Computed values

LaFeO2(O2) [P-1, No. 2] by r2SCAN+U => net spin moment 0.00 μ_B/atom
Ti2CoIn [C2/m, No. 12], (100) surface plane, 12.3 Å thick film by BEEF-vdW => average DOS within approximately ±0.2 eV of the Fermi level 0.947 states/eV per atom
Fd-3m LaRh2(110) on Cmc21 HfGeTe4(010) by r2SCAN+rVV10 (remark: this method failed a lab check: work of separation) => work of separation per unit area 1.66 J/m²
Tb2Te4O11 [C2/c, No. 15] by r²SCAN (remark: without LO-TO splitting) => highest Γ-point phonon frequency 791 1/cm
cubic ZnAl2O4(111) with a face-centered cubic Au(111) overlayer by r2SCAN+rVV10 => closest atomic contact across the interface 2.36 angstrom
Bi2TeSe2 [R3m, No. 160] by r2SCAN+rVV10 => rate of change of the band gap with pressure -149 meV/GPa, calculated volumetric deformation potential of the energy gap 4.46 eV, calculated logarithmic volume derivative of the minimum direct bandgap 4.46 eV, bulk modulus (K) 29.9 GPa
C9H9NO3S [P-1] by r2SCAN+rVV10 => E(VB) − E(VB−1) 0.00 eV
zinc-blende Si0.5Sn0.5, Sb incorporated on the Sn sublattice, 1 of 16 replaced by vdW-DF-cx (remark: doubtful: it includes the strain energy of another functional's geometry) => energy of substitution 0.89 eV
C11H8N4 [P21/m] by r2SCAN+rVV10 => hole effective mass along [010] 2.4 m_e, hole eff. mass (32° from bc-plane normal) 4.7 m_e, hole mass along an axis tilted 10° from [10−1] 7.0 m_e
Pt2CuAl [P4/mmm, No. 123] by r²SCAN => average formation energy E_f for a vacancy set 1.30 eV
NaHg2O2I [P6_222, No. 180], 300 K by r²SCAN => force from third-order IFCs as % of that from second-order IFCs at classical thermal displacements 20, 100 × τ_4ph⁻¹/τ_total⁻¹ for heat-carrying modes 17, wave-like tunneling share of κL in percent 13
CaYCu2Ga4 [Amm2, No. 38], (110) surface plane, 8.9 Å thick film by HSE => vacuum work function 3.25 eV
TiMo4Co [C2/m, No. 12] by EAM (force field) => lowest zone-center optical phonon frequency (negative if imaginary) 128.0 1/cm
Ca2LaRh9 [R-3m, No. 166] by r²SCAN => color coordinate L* 86, CIELAB a* -1, CIELAB b* 3, CIE 1976 a,b chroma 3
La2AsSe [P4/mmm, No. 123] by GGA-PBEsol (remark: without LO-TO splitting) => highest Γ-point phonon frequency 179 1/cm
KMnSe2 [P-1, No. 2] by r2SCAN+rVV10 => formation energy relative to the convex hull 84 meV atom⁻¹, crystal binding energy relative to isolated atoms 3.45 eV/atom, volumetric mass density 3.66 g/cm^3
palmierite-type Ba3Nb2O8, -1.6% biaxial strain parallel to (0001) by GGA-PBEsol => lowest zone-center optical phonon frequency (negative if imaginary) -52.29 1/cm, average high-frequency dielectric constant 3.943, n∞ (orientational average) 1.986, Δn (ne − no) 0.032
La4Pt3Sn [Pmm2, No. 25] by r²SCAN => D(EF) with spin-orbit interaction 0.57 per eV per atom
NiNbF8 [R3, No. 146] by r2SCAN+U+rVV10 (remark: the magnetic order is undecided) => maximum local magnetic moment 1.97 μ_B, magnetic polarization J 0.16 T, magnitude of the spin polarisation P at the Fermi energy 100 %, energy change from FM to the most stable non-FM ordering 0.0 meV per magnetic atom
caesium hexafluorohafnate [P-3m1, No. 164] by MS2 => a 6.386 angstrom, lattice constant c 5.041 angstrom [experiment: a = 6.39, c = 5 Å (diffraction)]
Sr2CrTaO6 [I4/m, No. 87], neutral missing Sr atom, 30-atom supercell by r²SCAN (remark: not the ground state; doubtful: the run may have ended in a false, metastable or unconverged electronic or spin state) => largest single-site spin moment (m_max) 2.180 μ_B
MgSnC2N4 [R-3m, No. 166] by WC => electron band mass 0.57 m_e
ScTi4P5 [Cmcm, No. 63] by r2SCAN+rVV10 => V/N 16.0 Å³ per atom
Ti4Rh5In [P4/mmm] by r²SCAN => zz component of the In electric-field-gradient tensor in its principal axis system -6.86 ×10²¹ V/m², indium electric field gradient (EFG) asymmetry parameter 0.00, In NQCC (absolute value) 128 MHz, position of the highest-frequency peak in the indium NQR spectrum 21.4 MHz